| Element | Ionization energy (kJ/mol) |
|---|---|
| Ho | 581 |
| Er | 589 |
| Tm | 597 |
| Yb | 603 |
| Lu | 524 |
| Hf | 659 |